First-principles data

Q: What does r2SCAN + SOC give for CaMnIrSi2 (I-4m2, No. 119)?
A: The magneto-crystalline anisotropy energy density K_MCA is 3.09 MJ/m³, the E_MCA is 1.6 meV per magnetic atom, the anisotropy field is 20 T, the magnetic hardness parameter κ is 5.19, the upper bound on (BH)_max is 29 kJ/m³ and the net spin magnetization is 0.38 T.

Q: What does r2SCAN + SOC give for NiRhIrPd (P4mm, No. 99)?
A: The magneto-crystalline anisotropy energy density K_MCA is 1.15 MJ/m³ and the E_MCA is 0.38 meV per magnetic atom.

Q: What does r2SCAN + SOC give for CaMn2O4 (P-1)?
A: The magneto-crystalline anisotropy energy density K_MCA is 1.90 MJ/m³ and the E_MCA is 0.52 meV per magnetic atom.

Task: estimate the r2SCAN + SOC result for CrPt2Zn (I4/mmm, No. 139).
Answer: magneto-crystalline anisotropy energy density K_MCA -3.82 MJ/m³ and E_MCA -1.4 meV per magnetic atom

Task: estimate the r2SCAN + SOC result for 1T-CrTe2.
Answer: magneto-crystalline anisotropy energy density K_MCA -2.39 MJ/m³, E_MCA -1.2 meV per magnetic atom and net spin magnetization 0.38 T
When it is measured, the saturation moment per atom is 0.5667 μB.

Q: What does r2SCAN + SOC give for RaMnN2 (Cmce, No. 64)?
A: The magneto-crystalline anisotropy energy density K_MCA is 0.15 MJ/m³.

Q: What does r2SCAN + SOC give for FePt3Zn (C2/c)?
A: The magneto-crystalline anisotropy energy density K_MCA is 1.97 MJ/m³, the E_MCA is 0.89 meV per magnetic atom, the anisotropy field is 7.8 T, the magnetic hardness parameter κ is 2.48, the upper bound on (BH)_max is 80 kJ/m³ and the net spin magnetization is 0.64 T.

Q: What does r2SCAN + SOC give for NbVC2 (R-3m, No. 166)?
A: The magneto-crystalline anisotropy energy density K_MCA is 0.0077 MJ/m³ and the E_MCA is 0.0019 meV per magnetic atom.

Q: What does r2SCAN + SOC give for LaFeIrGe2 (I-4m2, No. 119)?
A: The magneto-crystalline anisotropy energy density K_MCA is 4.05 MJ/m³ and the E_MCA is 2.4 meV per magnetic atom.

Task: estimate the r2SCAN + SOC result for Ba2LuFeO6 (Fm-3m, No. 225).
Answer: magneto-crystalline anisotropy energy density K_MCA -0.078 MJ/m³ and E_MCA -0.066 meV per magnetic atom

Task: estimate the r2SCAN + SOC result for CoNi2Pt (I4/mmm, No. 139).
Answer: magneto-crystalline anisotropy energy density K_MCA -4.48 MJ/m³, E_MCA -0.45 meV per magnetic atom and net spin magnetization 0.95 T

Q: What does r2SCAN + SOC give for MnCu4Au5 (P4/mmm, No. 123)?
A: The magneto-crystalline anisotropy energy density K_MCA is -0.85 MJ/m³, the E_MCA is -0.79 meV per magnetic atom and the net spin magnetization is 0.33 T.